Calculated properties

Task: estimate the r²SCAN+rVV10 with HSE06 band edges result for I41md NbP(101) on Cmcm Ta3N5(001) (remark: this method failed a lab check: a barrier's change between two metals on one substrate).
Answer: Schottky barrier Φ_n 0.07 eV and Schottky barrier Φ_p 2.16 eV

Q: What does r²SCAN+U give for a substitutionally disordered alloy of Sc0.75Fe0.25F3 (space group R-3c, rhombohedral)?
A: The E_f is -3.9 eV atom⁻¹.

Q: What does r2SCAN give for B1 Eu1 O4 Sr1 (space group Pnma, orthorhombic)?
A: The effective density of states in the valence band at 300 K is 2.5e+20 per cm³, the splitting between the top valence band and the next same-spin band is 0.00 eV and the magnitude of the VBM offset between spin channels is 0.92 eV.

Task: estimate the r²SCAN+U result for barium nickel pyrophosphate (space group P-1, triclinic).
Answer: specific heat capacity at constant volume c_V (T = 298 K) 0.495 J/g·K

Q: What does HSE06 give for zinc orthovanadate (space group P-1, triclinic) (at 5 GPa)?
A: The calculated minimum direct band gap is 4.367 eV.
As measured, Zn3V2O8 (Cmce) at ambient pressure has a band gap of 2.96 eV (powder, UV-vis absorption edge with integrating sphere).

Q: What does r2SCAN give for Au1 Rh4 Sn3 Sr2 (space group P-4m2, tetragonal)?
A: The ε_2 at 0.5 eV excluding the intraband (Drude) term is 78, the ε_2 at 0.75 eV excluding the intraband (Drude) term is 46, the ε_2 at 1 eV excluding the intraband (Drude) term is 36, the ε_2 at 1.25 eV excluding the intraband (Drude) term is 27, the ε_2 at 1.5 eV excluding the intraband (Drude) term is 22 and the ε_2 at 2 eV excluding the intraband (Drude) term is 15.

Task: estimate the HSEsol result for Ca2 Ni2 Zn1 (space group Immm, orthorhombic) (+0.8% biaxial strain in the (100) plane).
Answer: lowest Γ-point phonon frequency excluding acoustic modes (imaginary reported as negative) 99.98 1/cm

Task: estimate the PET-MAD-S 1.6 (machine-learned potential) result for GaAlPSb (space group Pmm2).
Answer: lowest Γ-point phonon frequency excluding acoustic modes (imaginary reported as negative) 80.14 1/cm, average lattice thermal conductivity at 300 K 27.78 W/mK and κ_l,avg (300 K, no isotope scattering) 28.55 W/mK